First-principles data

- S (P3121, No. 152), substitutional As (AsS), (0001)-oriented, in-plane biaxial strain of +1.5%, 1 of 24 sites doped: r²SCAN calculated largest energy gap near the Fermi level 0.944 eV, calculated ε(lowest unoccupied) − ε(highest occupied) 0.663 eV [experimental value: undoped S (native sulfur, Fddd): band gap = 2.6 eV (approximate)]
- ordered W0.75Mo0.25 (P4/mmm, No. 123): AM05 (remark: doubtful) average Fermi velocity 6.237 10⁵ m/s
- NaBiV2O6 (I4mm, No. 107): r²SCAN theoretical density 5.58 g/cm3, energy above the lowest-energy combination of other phases 41 meV atom⁻¹, energy of cohesion 5.22 eV atom⁻¹
- 2H-MoTe2, two-dimensional crystal, 4-layer: rev-vdW-DF2 cleavage energy Ecl 0.4 J/m²
- Mg2PdPt4Zn3 (Pmmm, No. 47), pair: Mg Zn: a learned potential, in random cells that it relaxed and DFT didn't ordering energy from a machine-learning potential, with cells relaxed by the potential rather than by DFT 4 meV atom⁻¹
- HfZrSe2Te2 (Pm, No. 6), two-dimensional crystal, 2-layer: LDA (remark: doubtful) work function Φ 5.2 eV
- Lu2IrIn (Fm-3m, No. 225): r²SCAN theoretical density 12.84 g/cm3, energy of cohesion 5.23 eV atom⁻¹, DOS(EF) 0.46 per eV per atom
- BaAl2S4 (I422, No. 97), window: 120 400: r²SCAN wavenumber of the most intense Raman band in the 120–400 cm⁻¹ region 369 cm-1, differential Raman cross-section per unit volume of the most intense peak between 120 and 400 cm⁻¹ 387.6 10⁻⁹ per cm and steradian, total Raman efficiency S_tot in the 120–400 cm⁻¹ window without LO lines 685.0 10⁻⁹ per cm and steradian, Raman peak area ratio A(strongest, 120–400 cm⁻¹)/A(total above 50 cm⁻¹) for non-LO modes 54 %, highest zone-centre vibrational wavenumber excluding the longitudinal-optical (LO) shift 516 cm-1
- RbFe2Cl6 (P3m1): r²SCAN+U ΔEf -1.4 eV atom⁻¹
- Pd2Sn4Sb3 (R-3m), no spin: r²SCAN V/N 25 Å³/atom
- Ti2TaCo6Ge3 (I4/mmm, No. 139): r²SCAN theoretical density 9.28 g/cm3, energy above the lowest-energy combination of other phases 147 meV atom⁻¹, energy of cohesion 5.08 eV atom⁻¹, DOS(EF) 0.35 per eV per atom
- YPtPb (P-62m, No. 189): PBE ΔEf -0.8 eV atom⁻¹
- SrCrHO2 (P42/mmc), double counting: following, kelvin: 600: PBEsol+DMFT at 600 K, paramagnetic energy gap from paramagnetic DMFT 0.5 eV, largest persistent on-site moment along one axis in the paramagnetic DMFT solution 2.9 μB, maximum instantaneous local moment along a single axis (DMFT) 3.11 μB
- BiCdO2Br (Cmcm): r²SCAN+D4 CBM effective mass 0.54 mₑ
- α-quartz SiO2 (P3121): PBEsol (remark: without LO-TO splitting) highest optical phonon frequency at Γ 1140 cm-1 [experimental value: highest zone-centre phonon = 1157 cm⁻¹ (1.5 K, infrared reflectivity fit)]
- TiTeI (C2/m, No. 12): r²SCAN+rVV10 (remark: the magnetic order is undecided) largest atom-resolved magnetic moment 0.92 μB, saturation magnetic polarisation Js 0.13 T, absolute spin polarisation at the Fermi level 100 %, magnetic energy difference ΔE = E_other − EFM (lowest-energy other order) 1 meV per magnetic atom
- Cs5AuBi2 (I4/mcm, No. 140): HSE06 calculated band gap 0.9 eV
- Zr2Al4C5 (R-3m, No. 166): r²SCAN+rVV10 magnetic moment 0.0 μB per atom
- CaRuGe4 (I4/mcm, No. 140): r²SCAN V/N 20 Å³/atom
- hexagonal La2O2S (P-3m1): mBJ calculated Eg (direct) 4.095 eV
- FeAl3O6 (Cm, No. 8): r²SCAN+U ΔEf -2.9 eV atom⁻¹
- NaTaS2 (P-6m2, No. 187): r²SCAN theoretical density 6.28 g/cm3, energy above the lowest-energy combination of other phases 25 meV atom⁻¹, energy of cohesion 5.08 eV atom⁻¹
- vacancy-ordered double perovskite Cs2PtCl6 (Fm-3m): PBEsol lowest zone-center optical phonon frequency (negative if imaginary) 49.18 cm-1, average high-frequency dielectric constant 3.245, mean long-wavelength refractive index 1.801, refractive index difference ne − no 0.000 [experimental value: refractive index = 1.757 (on a powder)]
- GdAu (Cmcm): r²SCAN largest atom-resolved magnetic moment 7.14 μB, saturation magnetic polarisation Js 0.00 T, absolute spin polarisation at the Fermi level 0.0 %, magnetic energy difference ΔE = E_other − EFM (lowest-energy other order) -16 meV per magnetic atom
- TiPdGe (F-43m, No. 216): LDA CBM effective mass 1.14 mₑ
- half-Heusler MgNiSb (F-43m): r²SCAN middle principal plasma frequency normalised by the highest 1, a* − b* 57
- MoSi2C3 (P3m1): PET-OMat-S (machine-learned potential) Voigt–Reuss–Hill shear modulus 102.5 GPa, E_VRH 263.6 GPa, elastic constant C11 363.5 GPa, elastic constant C12 121.6 GPa, elastic constant C13 110.1 GPa, elastic constant C33 434.3 GPa
- nitrogen-doped Cu2O with a dopant concentration of 10^15 cm⁻³, annealed at 500 °C after growth at 860 °C, an anion share of 1 and a hydrogen partial pressure of 10^0 bar: r²SCAN (remark: hydrogen from H2 or its compound with the anion, whichever gives it the lower chemical potential) decimal logarithm of the hole number density per cubic centimetre 20.23, log10 of the compensating charge concentration in cm⁻³ 15.97, supersaturation (μ − μ_sat) -0.370 eV
- Ba2Ag2O (P-3m1, No. 164): r²SCAN magnetic moment 0.0 μB per atom
- PdSb2O6 (P42/mnm): r²SCAN theoretical density 6.89 g/cm3, energy above the lowest-energy combination of other phases -3 meV atom⁻¹, energy of cohesion 4.15 eV atom⁻¹
- RuSF3 (Cc, No. 9): r²SCAN largest atom-resolved magnetic moment 1.03 μB, saturation magnetic polarisation Js 0.00 T, magnetic energy difference ΔE = E_other − EFM (lowest-energy other order) -56 meV per magnetic atom
- SnPbSi2Ge4 (P3m1, No. 156), (1,1) superlattice: PET-OMAD-S (machine-learned potential) bulk modulus 57 GPa